Calculated properties

Within G0W0 from r2SCAN, plus r2SCAN's shift by spin-orbit coupling, wurtzite ZnS (P63mc) (structure from r2SCAN relaxation) is found to have a theoretical VBM–CBM gap of 3.75 eV. Measurements on it find a band gap of 3.91 eV (2H, 2 K, gap at Gamma). Hf2IrCuGe2 (I-42d) was studied in hybrid DFT (HSE06), where its theoretical VBM–CBM gap equals 0.47 eV. Within hybrid DFT (HSE06), CaO2 (Cmcm) is found to have a theoretical VBM–CBM gap of 4.47 eV. ZrTi2O (Cmmm) was studied in r2SCAN+rVV10, where its theoretical VBM–CBM gap equals 0.00 eV. Within hybrid DFT (HSE06), Rb4CeNp3S8 (R-3m) is found to have a theoretical VBM–CBM gap of 1.52 eV. Within r2SCAN+rVV10, Pb4Bi2S7 (R-3m) is found to have a theoretical VBM–CBM gap of 0.81 eV. Within r2SCAN+U, La2Cu2O5 (Pna21) is found to have a theoretical VBM–CBM gap of 1.93 eV. Within HSE06+D3(BJ), Ti2HgCl4 (C2/m) (at 1.5 GPa) is found to have a theoretical VBM–CBM gap of 0.54 eV. Within rVV10, PtV2S6 (C2/m) is found to have a theoretical VBM–CBM gap of 0.00 eV. CdGeN2 (I-42d) was studied in hybrid DFT (HSE06), where its theoretical VBM–CBM gap equals 2.03 eV. Within DFT (r2SCAN), Na(C2H5O2N)(NO3) (Cc) is found to have a theoretical VBM–CBM gap of 3.88 eV. Within r2SCAN+D3(BJ), TiSnPtS4Se2 (Cm) is found to have a theoretical VBM–CBM gap of 0.85 eV. W7Cu (C2/m) was studied in AM05, where its theoretical VBM–CBM gap equals 0.00 eV. Within hybrid DFT (HSE06), ZnCo2O4 (Fd-3m) is found to have a theoretical VBM–CBM gap of 4.01 eV. As measured, ZnCo2O4 (Fd-3m) has an optical gap of 2.26 eV (film, optical transmission). Heusler MnFe2Si (+3.6% shear deformation between [110] and [001]) was studied in hybrid DFT (HSE06), where its theoretical VBM–CBM gap equals 0.00 eV. LaY3Co4 (Imm2) was studied in PBEsol+DMFT, where its theoretical VBM–CBM gap equals 0.00 eV. Within hybrid DFT (HSE06), Sr8SbAs5 (I-4) is found to have a theoretical VBM–CBM gap of 0.00 eV. Sr3ScCrO6 (R-3c) was studied in hybrid DFT (HSE06), where its theoretical VBM–CBM gap equals 4.65 eV. Cu2FeSiS4 (Pmn21) (spins up-up-down-down) was studied in B1WC (remark: doubtful), where its theoretical VBM–CBM gap equals 2.03 eV. Ag3SnCl8 (C222) was studied in hybrid DFT (HSE06), where its theoretical VBM–CBM gap equals 0.00 eV. Mg2ZnS3 (Cc) was studied in DD-r2SCANH with spin-orbit coupling, where its theoretical VBM–CBM gap equals 5.05 eV. Cs3CeSc2S6 (C2/m) was studied in hybrid DFT (HSE06), where its theoretical VBM–CBM gap equals 2.51 eV. Within hybrid DFT (HSE06), ZnFe5O8 (I-4m2) is found to have a theoretical VBM–CBM gap of 0.64 eV. Within DFT (LDA), a sheet of CaHI (P4/nmm) (1 layer) is found to have a theoretical VBM–CBM gap of 3.68 eV.